[HSE06+D3] Nb2MnS4 (space group Pc): net spin moment = 0.0 μ_B/atom
[r²SCAN] GaPdSr (space group Pnma): crystal density = 6.54 g/cm3, atomization energy per atom = 3.59 eV per atom, density of states at the Fermi level = 0.62 per eV per atom
[r²SCAN+rVV10] Sn3CuMgP5 (space group C2): crystal density = 4.27 g/cm3, formation energy ΔEcp relative to the most competing phases = 14 meV/atom, atomization energy per atom = 3.63 eV per atom
[r²SCAN] IrPtO4 (space group I4_1md) (remark: the magnetic order is undecided): net spin moment = 0.1 μ_B/atom
[r²SCAN] TlCsCl2 (space group Fm-3m): ε_elec from r2SCAN = 3.70
[r²SCAN] PbGe2O6 (space group P312): cell volume per atom = 10 Å^3/atom
[rev-vdW-DF2] FeSe (space group P4/nmm), 2D sheet, 2 layers (remark: doubtful): cleavage energy Ecl = 0.4 J m-2
[r²SCAN, of the electrons alone, at long wavelengths] MgNa2F4 (space group Pbam): index of refraction (n) = 1.361, birefringence Δn = 0.009
[r²SCAN] Al2CaSiP (space group P3m1): formation enthalpy = -0.5 eV per atom
[PBE] perovskite CrGdO3: bulk modulus B = 184 GPa
[r²SCAN+rVV10] InCsSBr2 (space group P2_1/c): crystal density = 4.05 g/cm3, atomization energy per atom = 3.18 eV per atom
[PBEsol] rock-salt YAs (space group Fm-3m), -4.5% biaxial strain in the (001) plane: cell volume per atom = 22 Å^3/atom [measured: unstrained YAs (Fm-3m): volume 24.21 Å³/atom (diffraction)]
[SevenNet-l3i5 (machine-learned potential)] Zn2CaSb2 (space group P-3m1): cell volume per atom = 26 Å^3/atom [measured: volume 25.50 Å³/atom (diffraction)]
[r²SCAN+rVV10] BiAgSe2 (space group Fd-3m): crystal density = 8.06 g/cm3, atomization energy per atom = 3.11 eV per atom [measured: BiAgSe2 (room-temperature phase, hexagonal, P-3m1): density 7.94 g/cm³ (298 K, X-ray)]
[HSE06] ZnHg2Te3 (space group P3m1): calculated bandgap energy = 0.3 eV
[r²SCAN+U] VOBr (space group R-3m) (remark: the magnetic order is undecided): net spin moment = 0.7 μ_B/atom
[r²SCAN] Cu2ZrMg (space group P4/mmm), no spin: cell volume per atom = 16 Å^3/atom
[PBEsol with the coupling to phonons] In3Cd (space group Pm-3m): electronic specific heat coefficient γ = 6.95 mJ/(mol K²)
[LDA] rock-salt CsF (space group Fm-3m): calculated smallest direct gap = 5.390 eV
[r²SCAN] CoLaO3 (space group Pnma): current spin polarization along the optimal direction = 0.0 %, max. AM spin splitting = 0.00 eV, average altermagnetic (AM) splitting of opposite-spin bands = 0.000 eV, energy gain of the most stable altermagnetic configuration over the lowest non-altermagnetic one = -40.6 meV per magnetic atom
[PBEsol] Bi2LuO4Cl (space group P4/mmm): cell volume per atom = 16 Å^3/atom [measured: volume 16.18 Å³/atom (diffraction)]
[r²SCAN] U2Ca4O9 (space group P3c1): crystal density = 5.84 g/cm3, formation energy ΔEcp relative to the most competing phases = 7 meV/atom, atomization energy per atom = 6.46 eV per atom
[r²SCAN] GaPt5Ba5 (space group Amm2): calculated bandgap energy = 0.0 eV
[PBEsol] MnKF4 (space group P2_1/c): highest magnetic moment on any atom = 3.11 μB, magnetization = 0.53 T, energy of the lowest non-ferromagnetic order relative to the ferromagnetic state = 1 meV per magnetic atom [measured: MnKF4 (phase not stated): ordered moment 2.83 μB (for Mn, 1.5 K, neutron powder diffraction)]
[r²SCAN+rVV10] PdCa2H5 (space group Immm): plasma frequency anisotropy (ωp,max − ωp,min) = 5.59 eV
[r²SCAN+rVV10] OsUBaO7 (space group Cmcm): cell volume per atom = 14 Å^3/atom
[PET-MAD-S 1.6 (machine-learned potential)] Mo2Ta (space group P-3m1): lowest zone-center optical phonon frequency (negative if imaginary) = 131.6 cm-1
[optB86b-vdW] CuNaSe (space group P4/nmm): crystal density = 4.88 g/cm3, formation energy ΔEcp relative to the most competing phases = 35 meV/atom
[r²SCAN] InCu4Mn (space group F-43m): crystal density = 8.53 g/cm3, formation energy ΔEcp relative to the most competing phases = -12 meV/atom, atomization energy per atom = 3.59 eV per atom, density of states at the Fermi level = 0.30 per eV per atom
[HSE06] ULiSiO5 (space group Cc): highest magnetic moment on any atom = 0.87 μB, magnetization = 0.00 T, energy of the lowest non-ferromagnetic order relative to the ferromagnetic state = -2 meV per magnetic atom
[r²SCAN] HfNi2Sb (space group P6_3/mmc): cell volume per atom = 16 Å^3/atom
[SevenNet-0+D3(BJ) (machine-learned potential)] GaInSe2 (space group P3m1), 2D sheet, 1 layer: cleavage energy Ecl = 0.3 J m-2